The ionization energy is 6.03 eV for Pu, 5.97 eV for Am, 5.99 eV for Cm, 6.20 eV for Bk, 6.28 eV for Cf and 6.37 eV for Es.